compound  symmetry  system  experimental value  theory  remark  result
CuSbTe2 (copper antimony ditelluride)  P3m1, #156  -  -  perturbation theory (r²SCAN)  -  electronic permittivity, as AMSET was given it 34.7
In4TiHf3  Pmna, #53  -  -  DFT-r2SCAN  -  field gradient Vzz (Ti) -3.37 ×10²¹ V/m²; field gradient's asymmetry (Ti) 0.95; quadrupole coupling size (Ti) 20.1 MHz; highest NQR line (Ti) 3.89 MHz
BaTa6O16  Amm2  -  -  DFT-r2SCAN  -  refractive indices for light polarised (along a) 2.401; refractive indices for light polarised (along b) 2.126; refractive indices for light polarised (along c) 2.196
Au3TiMg2  P4/mmm, #123  -  -  OFR2  -  density of states within about 0.2 eV of the Fermi level 0.495 states/eV per atom; spin polarisation near the Fermi level 16.62 %; largest spin moment on one atom 0.733 μB
C12H16Cl5N2Sb  P-1, #2  -  -  r²SCAN+rVV10  -  mean Bader charge (N) -1.37 e; mean Bader charge (H) 0.16 e; mean Bader charge (Sb) 1.69 e; mean Bader charge (C) 0.16 e; mean Bader charge (Cl) -0.67 e
AlP0.4375Sb0.5625/In0.375Al0.625As on InP(001)  -  -  -  HSE06 + spin-orbit coupling  -  hole barrier from the first layer into the second 0.251 eV; calculated first layer's gap 1.367 eV; calculated second layer's gap 1.611 eV
MgTiF6 (magnesium fluorotitanate)  C2/m, #12  -  -  DFT-r2SCAN  -  lowest optical phonon at the zone centre (negative if imaginary) -34.20 cm⁻¹; mean electronic relative permittivity 2.138; long-wavelength refractive index (mean over directions) 1.462
OsSbTe  P21/c, #14  valence-band holes  -  HSE06 + spin-orbit coupling  -  Seebeck coefficient at 600 K (doping 1e+18 per cm³) 702 μV/K; Seebeck coefficient at 600 K (doping 1e+19 per cm³) 504 μV/K; Seebeck coefficient at 600 K (doping 1e+20 per cm³) 310 μV/K; Seebeck coefficient at 600 K (doping 1e+21 per cm³) 141 μV/K
Sn3GaIr4Sr2  P-4m2, #115  -  -  DFT-r2SCAN  -  field gradient Vzz (Sr) 1.49 ×10²¹ V/m²; field gradient's asymmetry (Sr) 0.13; quadrupole coupling size (Sr) 11.0 MHz; highest NQR line (Sr) 1.83 MHz; field gradient Vzz (Ga) -0.96 ×10²¹ V/m²; field gradient's asymmetry (Ga) 0.00
Zn3NiY2  Pmm2, #25  -  -  DFT-r2SCAN  -  elastic constant (C11) 81.5 GPa; elastic constant (C12) 64.2 GPa; elastic constant (C13) 57.7 GPa; elastic constant (C22) 129 GPa; elastic constant (C23) 75.9 GPa; elastic constant (C33) 131 GPa
Cu3BiSr2O6  P4/mmm, #123  -  -  r²SCAN shifted to the HSE06 gap  -  refractive index at long wavelengths 2.32; electronic permittivity 5.38; refractive index at 589 nm 2.50; birefringence at long wavelengths 0.292; birefringence at 589 nm 0.434; onset of direct absorption at 1 per μm 2.59 eV
PbAuNd  P63/mmc, #194  -  -  DFT-r2SCAN  -  colour CIELAB (L*) 76; colour CIELAB (a*) 3; colour CIELAB (b*) 2; colour CIELAB (C*) 3
Ca2NiN2  I4/mmm  -  volume = 15.56 Å³/atom (297 K, diffraction)  DFT-r2SCAN  -  volume 15.3 Å³ per atom
CoCu2SiS4  I-42m, #121  temperature: 300 K  -  DFT-r2SCAN  -  frequency below which heat is carried (50%) 44 cm-1; frequency below which heat is carried (90%) 80 cm-1
Sn4AuK3  Pmmn, #59  temperature: 300 K  -  DFT-r2SCAN  -  median speed (heat carriers along the best direction) 1.8 km/s; median lifetime (heat carriers along the best direction) 8.7 ps
CsMoHP2O9  P21/c  -  -  DFT-r2SCAN  -  electrons per atom (filled shells, Cs 5p) 6.0; band centre from the valence band top (filled shells, Cs 5p) -5.36 eV; electrons per atom (filled shells, Mo 4d) 3.4; band centre from the valence band top (filled shells, Mo 4d) -3.76 eV; electrons per atom (filled shells, H 1s) 0.4; band centre from the valence band top (filled shells, H 1s) -7.34 eV
BiGaZn  F-43m, #216  -  -  DFT-r2SCAN  -  nearest neighbours (Zn–Bi) 2.86 Å; nearest neighbours (Zn–Ga) 2.86 Å
K3SeO4F  I4/mcm, #140  -  -  DFT-r2SCAN  -  electron Frohlich coupling 4.85; electron polaron binding 180 meV; electron polaron mass 2.4 m_e; hole Frohlich coupling 12.3; mean longitudinal polar phonon 34 meV
InKCs2Br4  P2/m, #10  -  -  DFT-PBEsol  -  shear modulus (Hill average) 6.34 GPa; Young's modulus (Hill average) 16.68 GPa; Poisson's ratio (Hill average) 0.317; longitudinal speed of sound in a polycrystal 2.488 km/s; transverse speed of sound in a polycrystal 1.289 km/s
NiCrO(PO4)  C2/c  -  -  DFT-HSE06  -  electronic permittivity 3.66; refractive index 1.91; birefringence 0.081; reflectance below the gap 0.098; electronic polarisability 9.59 Å³ per formula unit
Bi2RhMg8  C2/m, #12  -  -  DFT-r2SCAN  -  calculated band gap with spin-orbit coupling 0.00 eV
anti-CdCl2-type Cs2O  R-3m  (11-20) surface, 12.4 Å film  -  TPSS  doubtful: it includes the strain energy of another functional's geometry  surface energy 0.14 J/m²
CuCo2Ge  I4/mmm, #139  -  -  DFT-r2SCAN  -  permittivity at 633 nm (ε1) -1.9; permittivity at 633 nm (ε2) 20
IrAg2CaF8  P2/m, #10  -  -  DFT-HSE06  -  sizes of the largest moments within atomic spheres (Ir) 0.54 μB
V3Ta2TiC3  P3m1, #156  -  -  PET-OMat-S (machine-learned potential)  -  lowest optical phonon at the zone centre (negative if imaginary) 46.16 cm⁻¹
amorphous Si39Sb19Se31Te11  -  -  -  r²SCAN+rVV10  a learned potential made the glass; its conductivities tend to be high  Cahill-Pohl minimum thermal conductivity at 300 K 0.37 W/(m K); Cahill-Pohl minimum thermal conductivity at high temperature 0.38 W/(m K); longitudinal speed of sound 2.99 km/s; transverse speed of sound 1.71 km/s
TaTi2  Cmcm, #63  in the unit cell of Ti2V  -  HSEsol+SOC  doubtful: the k-mesh, or the interpolation on it, may be too coarse  density of states within about 0.2 eV of the Fermi level 0.656 states/eV per atom
PtIr3B3  R-3, #148  -  -  DFT-r2SCAN  -  states at the Fermi level per eV per atom of its element (Ir 5d) 0.33; states at the Fermi level per eV per atom of its element (Pt 5d) 0.17; states at the Fermi level per eV per atom of its element (B 2p) 0.12
CH10Cl3MnNO2  P21/c, #14  -  -  r²SCAN+U+rVV10  -  mean Bader basin volume (N) 12.8 Å³; mean Bader basin volume (H) 3.6 Å³; mean Bader basin volume (Mn) 10.9 Å³; mean Bader basin volume (C) 9.4 Å³; mean Bader basin volume (O) 17.3 Å³; mean Bader basin volume (Cl) 31.0 Å³
CoBaF4  Cc, #9  -  -  PBEsol+U  -  static permittivity 12.9
AlCu2Ba  R-3m, #166  -  -  DFT-PBEsol  -  density of states within about 0.2 eV of the Fermi level 0.547 states/eV per atom; mean Fermi velocity 5.401 10⁵ m/s; Drude plasma energy (mean over directions) 5.066 eV; Drude plasma energy (in the basal plane) 5.884 eV; Drude plasma energy (along c) 2.782 eV; resistivity times mean free path, ρλ (mean over directions) 13.92 10⁻¹⁶ Ω m²
ZrMo2O8  C2/m  -  -  r²SCAN+rVV10  -  lattice thermal conductivity along a at 300 K by the Boltzmann equation in r2SCAN 2.10 W/(m K); lattice thermal conductivity along b at 300 K by the Boltzmann equation in r2SCAN 2.83 W/(m K); lattice thermal conductivity along c at 300 K by the Boltzmann equation in r2SCAN 1.51 W/(m K); free path beyond which half of the heat is carried at 300 K by the Boltzmann equation in r2SCAN 8.0 nm; mean lattice thermal conductivity with one isotope of each element at 300 K by the Boltzmann equation in r2SCAN 2.15 W/(m K); share of the heat-carrying phonons' scattering that is by four-phonon collisions at 300 K by the Boltzmann equation in r2SCAN 23.1 %